Simulation summary

double perovskite Sr2CaWO6 in No. 14 by r2SCAN -> electron effective mass along the b axis 0.92 m_e, me* (6° from [100]) 1.1 m_e, electron effective mass in a direction tilted 6 degrees from the perpendicular to the ab plane 1.6 m_e
LaPt5 in P6/mmm by r2SCAN -> TCR at 300 K 0.34 % per K, 77 K resistivity 4.6 uOhm cm, electrical resistivity ρ at 300 K of a 8 nm wire oriented along the most favourable of the three axes 19 uOhm cm, current-weighted MFP at 300 K 5.1 nm, Drude momentum relaxation time at 300 K 8.9 fs, electronic thermal conductivity κe at 300 K estimated using the Wiedemann-Franz law 33 W/m·K
C7H4N3OTl in No. 14 by r²SCAN+rVV10 -> average Tl Bader charge 0.79 e, average C Bader charge 0.38 e, average O Bader charge -0.69 e, average N Bader charge -1.03 e, average H Bader charge 0.09 e
Ba2LuPO6 in No. 225, +1.6% equibiaxial strain in (001) by HISS+SOC -> calculated bandgap energy 6.96 eV
Cd5ZnO6 in No. 12, Se interstitial defect (Se_{i}) by the study of a defect (r²SCAN, against HSE06's band edges) -> E_form (mid-gap Fermi level, growth conditions favoring the defect) 0.96 eV, ΔEf of the interstitial (EF at mid-gap, μ of the pure element) 0.59 eV
TaVMo3 in No. 63 by r2SCAN -> volume per atom 15.5 Å^3/atom
La6MoO12 in No. 148 by TM -> hole effective mass (harmonic mean over directions) 2.833 m_e
WPt2 in No. 71, uniaxially strained by -1.5% along [100] by PBEsol (remark: without LO-TO splitting) -> maximum zone-center phonon frequency (no LO-TO splitting) 189 cm^-1
CaCuMgF6 in No. 15 by r²SCAN+U -> principal EFG component Vzz at the Ca site 1.69 ×10²¹ V/m², Ca quadrupolar asymmetry parameter ηQ 0.63, absolute value of the nuclear quadrupole coupling constant of calcium 1.67 MHz, Ca NQR frequency ν_NQR (highest line) 0.343 MHz, principal EFG component Vzz at the Cu site 30.3 ×10²¹ V/m², Cu quadrupolar asymmetry parameter ηQ 0.06
Bi2NiTcO6 in No. 14 by r²SCAN+U -> average Bi Bader charge 1.98 e, average Ni Bader charge 1.34 e, average Tc Bader charge 2.05 e, average O Bader charge -1.22 e
SrNi2Rh3(10-11) in No. 191, top layer SrRh2, then Ni by r2SCAN -> E_vac − EF 3.58 eV
Ra3Am2MoO9 in No. 164 by HSE06 -> calculated bandgap energy 0.51 eV
Ni5PtSn2 in I4/mmm by r2SCAN -> principal EFG component Vzz at the Sn site 0.60 ×10²¹ V/m²
Sc2CuSn6 in No. 65 by r2SCAN -> number of electrons in occupied 3d states per Sc atom 1.9, centroid of the occupied Sc 3d PDOS (EF = 0) -1.76 eV, number of electrons in occupied 3d states per Cu atom 9.7, centroid of the occupied Cu 3d PDOS (EF = 0) -3.86 eV, number of electrons in occupied 5s states per Sn atom 1.5, centroid of the occupied Sn 5s PDOS (EF = 0) -7.36 eV
BaCa2Al9 in No. 166, Al 2p3/2 core-level photoemission by HSE06 -> Fermi-referenced EB 72.60 eV
MgCdTe2 in No. 31, In at the Cd position (InCd) by DD-RSH-CAM -> (+/0) defect level above the top of the valence band 2.26 eV, (+/0) defect level below the bottom of the conduction band 0.64 eV, (0/-) defect level above the top of the valence band 2.27 eV, (0/-) defect level below the bottom of the conduction band 0.64 eV
Cu2ZnO4 in R3m by r2SCAN -> ρ × λ (worst axis) 686 ×10⁻¹⁶ Ω m²
LaBeTiN3 in No. 11 by r²SCAN shifted to the HSE06 gap -> calculated excess of the optical onset over the energy gap 0.22 eV, direct-transition absorption onset at α = 10 × 10⁴ cm⁻¹ 2.04 eV, direct contribution to the absorption coefficient at 589 nm 11 per μm, ideal solar cell efficiency η (thickness L = 0.5 μm, direct absorption) 26.4 %
TlMnCrO6 in C2 by r²SCAN+U -> principal EFG component Vzz at the Cr site 5.93 ×10²¹ V/m², Cr quadrupolar asymmetry parameter ηQ 0.21, absolute value of the nuclear quadrupole coupling constant of chromium 21.5 MHz, Cr NQR frequency ν_NQR (highest line) 10.8 MHz
Sr3B6O11F2 in No. 4, B-site vacancy (VB), 2a position (0.1, 0.86, 0.94), optimal growth conditions for forming this defect by r²SCAN with HSE06 band edges -> defect formation energy ΔHD,q (q = +3, EF = EV) 1.91 eV, defect formation energy ΔHD,q (q = +2, EF = EV) 1.78 eV, defect formation energy ΔHD,q (q = +1, EF = EV) 2.71 eV, defect formation energy ΔHD,q (q = 0, EF = EV) 4.82 eV, defect formation energy ΔHD,q (q = -2, EF = EV) 9.61 eV, defect formation energy ΔHD,q (q = -3, EF = EV) 12.56 eV
Na4Ce3MnSe8 in No. 166 by r²SCAN+rVV10 -> site-projected magnetic moment of Ce 0.74 Bohr magnetons, site-projected magnetic moment of Mn 4.51 Bohr magnetons
Al9Ni4Pt2 in No. 146 by HSE06 -> volume per atom 14.4 Å^3/atom
CoNiAl2 in Cm, on the lattice of PtNiAl2 by r2SCAN -> electronic DOS in a window of about ±0.2 eV centered on the Fermi energy 0.516 states/eV per atom, average Fermi velocity 3.847 10⁵ m/s, spin polarisation in the vicinity of the Fermi level -43.41 %, maximum atom-resolved spin moment 1.366 Bohr magnetons, Drude ħω_p (rms average over x, y and z) 4.837 eV, orientationally averaged ρλ figure of merit 12.12 10⁻¹⁶ Ω m²
cubic barium zirconate in No. 221, Sc at the Ba position (ScBa), 1/8 substitution by HSE06 -> calculated widest band gap in the vicinity of the Fermi level 4.583 eV, calculated HOMO-LUMO gap 0.154 eV, maximum atom-resolved spin moment 0.582 Bohr magnetons; vs experiment: undoped BaZrO3 (cubic perovskite, Pm-3m): band gap = 4.76 eV (UV-visible transmittance)
CePu3I8 in No. 12 by r²SCAN+rVV10 -> cohesive energy 3.64 eV atom⁻¹, crystallographic density Dx 6.40 g cm⁻³
Mg2Rh3Si in No. 65 by r2SCAN -> imaginary part of the interband dielectric function at 3 eV 11, imaginary part of the interband dielectric function at 5 eV 6.5
orthorhombic strontium stannate in No. 62 by HSE06 -> calculated widest band gap in the vicinity of the Fermi level 3.583 eV, calculated HOMO-LUMO gap 3.583 eV; vs experiment: optical gap = 4.06 eV (perovskite)
Cu2CdGeSe2S2(001) in No. 5, top layer a half layer of Cd, then Se, from the bulk band edges by r2SCAN -> CBM depth below vacuum 4.45 eV
BrF5 in P21/c by HSE06 -> calculated bandgap energy 5.37 eV
Rh6Al2B(111) in No. 225, film 4.5 angstroms in thickness by r²SCAN+SOC -> surface formation energy 2.15 J/m²
germanium monoxide (GeO) in No. 29, p-type carriers by r²SCAN+SOC -> thermopower S with 1e+18 carriers/cm³ at 300 K 509 μV K⁻¹, thermopower S with 1e+19 carriers/cm³ at 300 K 313 μV K⁻¹, thermopower S with 1e+20 carriers/cm³ at 300 K 131 μV K⁻¹, thermopower S with 1e+21 carriers/cm³ at 300 K 30 μV K⁻¹
Ga3AsSb2 in No. 44 by r2SCAN -> frequency of the lowest Γ-point optical mode (negative values denote imaginary frequencies) 60.41 cm^-1, direction-averaged lattice contribution to the thermal conductivity at 300 K 22.14 W/m·K, mean κ_lat of the monoisotopic crystal at T = 300 K 22.58 W/m·K